We ran r²SCAN with HSE06 band edges on a B dopant on a Sn site in ZrNiSn half-Heusler (at the defect's most favorable μ limit) and found that its formation energy with the Fermi level at midgap is 3.13 eV.
When Be on Ga's site next to Li on Ga's site in wurtzite GaN (P63mc) is calculated with hybrid DFT (HSE06) (remark: the host may rearrange around Be_Ga–Li_Ga(0)), the metastable charge-state transition level (−/0) referenced to the VBM is 1.20 eV and the metastable charge-state transition level (−/0) under the CBM is 2.00 eV.
When an interstitial H atom paired with a N dopant on an O site in β-Ga2O3 is calculated with DFT (r2SCAN) (remark: N_O–H_i(+5) may not be converged), the charge-state transition level (3+/5+) referenced to the VBM is -0.26 eV.
We ran DFT (r2SCAN) on the Pt-Au compound Pt5Au3 (Pmmm) and found that its bulk resistivity times mean free path along the axis where the product is largest is 10.2 ×10⁻¹⁶ Ω m².
We ran DFT (r2SCAN) on Lu2O2Te (P-3m1) (biaxially strained by -0.5% in the (10-10) plane) and found that its min. optical phonon freq. at Γ (imag. as negative) is 99.73 cm⁻¹.
When the (10-12) face of Sc-Pd-Sn compound ScPdSn (P-62c) is calculated with DFT (r2SCAN), the surface energy σ is 1.2 J m-2.
When AgInSnSe3 (Cmcm) is calculated with r²SCAN+rVV10, the valence-band separation Ev1 − Ev2 is 0.27 eV.
We ran r²SCAN+U on Ba2Nb3WO12 (barium niobium tungsten oxide) (R-3m) and found that its E_above_hull is 120 meV atom⁻¹ and its crystallographic density Dx is 5.46 g/cm^3.
When MgCdSi2As4 (I-4) is calculated with HSE06+SOC, the undoped electrical conductivity over relaxation time at 900 K is 5.5e-05 ×10¹⁸ per Ω m s.
When CaSb2O4 (P42/mbc) is calculated with DFT (r2SCAN), the magnitude of the Sb quadrupole coupling constant is 511 MHz and the maximum antimony nuclear quadrupole resonance (NQR) frequency is 153 MHz.
When chalcopyrite ZnSiN2 is calculated with hybrid DFT (HSE06), the average volume per atom is 10 A^3/atom.
When a Tl dopant on a Pb site in rocksalt PbTe (Fm-3m) (at the defect's most favorable μ limit) is calculated with r²SCAN+rVV10 with HSE06 band edges (remark: further charges may be stable), the formation energy with the Fermi level at midgap is -0.17 eV.
When O vacancy in BiMgVO5 (P21/c) (site 4e at 0.24 0.03 0.98) is calculated with r²SCAN with HSE06 band edges (remark: further charges may be stable), the charge-state transition level (0/2+) referenced to the VBM is 2.70 eV and the charge-state transition level (0/2+) under the CBM is 1.70 eV.
When Li10BaLa4Al4SiO20 (I-42m) is calculated with an estimate of Ce³⁺'s light (PBEsol ΔSCF and a learned potential's force constants), the estimated Stokes shift for trivalent cerium is 0.22 eV and the estimated FWHM of each of the two Ce³⁺ emission bands at room temperature is 194 meV.
We ran DFT (r2SCAN) on CuBSeS (I212121) and found that its F_vib including zero-point energy at 50 K is 55 meV atom⁻¹, its F_vib including zero-point energy at 100 K is 53 meV atom⁻¹, its F_vib including zero-point energy at 200 K is 41 meV atom⁻¹, its F_vib including zero-point energy at 298 K is 20 meV atom⁻¹, its F_vib including zero-point energy at 600 K is -82 meV atom⁻¹ and its F_vib including zero-point energy at 1000 K is -273 meV atom⁻¹.
We ran DFT (r2SCAN) on the Ca-Ag-Au compound Ca2AgAu (Amm2) and found that its Bader partial charge averaged over Ca sites is 1.38 e, its Bader partial charge averaged over Ag sites is -1.19 e and its Bader partial charge averaged over Au sites is -1.57 e.
We ran DFT (r2SCAN) on Pd2AgSn (Fm-3m) and found that its Pd 4d contribution to N(EF) in states per eV per Pd atom is 0.26, its Ag 4d contribution to N(EF) in states per eV per Ag atom is 0.063, its Sn 5s contribution to N(EF) in states per eV per Sn atom is 0.085 and its Sn 5p contribution to N(EF) in states per eV per Sn atom is 0.52.
When Ba2Sr(BO3)2 (R-3m) is calculated with DFT (r2SCAN), the specific heat at constant volume at 298 K is 0.406 J/g·K.
When a slab model of the (11-20) surface of AgInSe2 (silver indium selenide) (thickness: approx. 9 Å, indexing: ordered cell) is calculated with HISS (remark: doubtful: this k-mesh is coarse for a metal), the E_vac − E_CBM is 4.5 eV.
When Ca6InAl2 (Immm) is calculated with DFT (r2SCAN), the net magnetization is 0.1 μB/atom.
When holes in CsCu2Sc3Te6 (C2/m) is calculated with HSE06+SOC, the peak thermoelectric power factor per relaxation time at 900 K for a thermopower magnitude of 100 μV/K or more is 13 ×10¹⁰ W/(m K² s).
We ran DFT (PBEsol) on NaMgBO3 (P-1) and found that its CBM effective mass is 0.48 m0.
We ran r²SCAN+rVV10 on LaAgGeTe3 (P21/m) and found that its average second-order on-site IFC of Ag atoms is 58 N/m, its average second-order on-site IFC of La atoms is 84 N/m, its average second-order on-site IFC of Ge atoms is 47 N/m and its average second-order on-site IFC of Te atoms is 76 N/m.
We ran PBEsol+SOC on LaPu2B6C3 (R-3m) (remark: not the ground state) and found that its electronic DOS in a window of about ±0.4 eV centered on the Fermi energy is 0.861 states/eV per atom, its maximum spin magnetic moment on a single atom is 4.042 μB, its largest magnitude of the atomic orbital moment μL is 2.161 μB and its mixing enthalpy with respect to R-3m PuB2C and R-3m LaB2C is -0.742 meV atom⁻¹.
When Ta3AgSi (tantalum silver silicide) (P4/nmm) is calculated with DFT (r2SCAN), the crystallographic density Dx is 13.43 g/cm^3, the E_hull (compound itself excluded from the hull) is 242 meV atom⁻¹, the E_coh per atom is 6.43 eV/atom and the density of states at the Fermi energy is 0.40 per eV per atom.
We ran r²SCAN+U, with HSE06's ε∞ on CrSnSbO6 (P42nm) and found that its maximum piezoelectric voltage constant g33 is 2.1 mV m/N, its maximum thickness-extensional electromechanical coupling k_t² is 0.0 %, its maximum thickness-shear electromechanical coupling coefficient k² is 0.0 % and its (e31,f²/ε)_max is 0.0 GPa.
When PtGaCrO6 (P42nm) is calculated with DFT (r2SCAN), the average frequency weighted by the Pt partial VDOS is 210 cm⁻¹, the average frequency weighted by the Ga partial VDOS is 224 cm⁻¹, the average frequency weighted by the Cr partial VDOS is 313 cm⁻¹ and the average frequency weighted by the O partial VDOS is 492 cm⁻¹.
We ran r²SCAN+SOC on Ba2WO5 (barium tungsten oxide) (Pnma) and found that its r2SCAN band gap with spin-orbit coupling is 3.22 eV. In the lab, it shows a band gap of 3.9 eV (powder, UV-vis diffuse reflectance).
We ran DFT (r2SCAN) on Mo4CH2 (Pbam) and found that its net magnetization is 0.0 μB/atom.
We ran DFT (r2SCAN) on Y2SiO4S (Pbcm) (300 K) and found that its lattice thermal conductivity is 3.9 W/m-K, its κ_lat without phonon-isotope scattering is 3.9 W/m-K, its lattice thermal conductivity κL for 100 nm grains is 3.1 W/m-K, its lattice thermal diffusivity is 1.8 mm²/s, its volumetric heat capacity at constant volume is 2.20 MJ/(m³ K) and its heat-capacity-weighted mean anharmonic linewidth relative to frequency (%) is 1.7.
When Cu2Sc3AlO8 (copper scandium aluminum oxide) (R-3m) is calculated with DFT (r2SCAN), the E_form is -2.7 eV/atom.
We ran DFT (r2SCAN) on YBiO4 (yttrium bismuth oxide) (P21/c) (300 K) and found that its third-order force as a percentage of the second-order force for classical thermal displacements is 15, its percentage contribution of four-phonon processes to the scattering of heat-carrying phonons is 13 and its off-diagonal contribution to lattice thermal conductivity in percent is 14.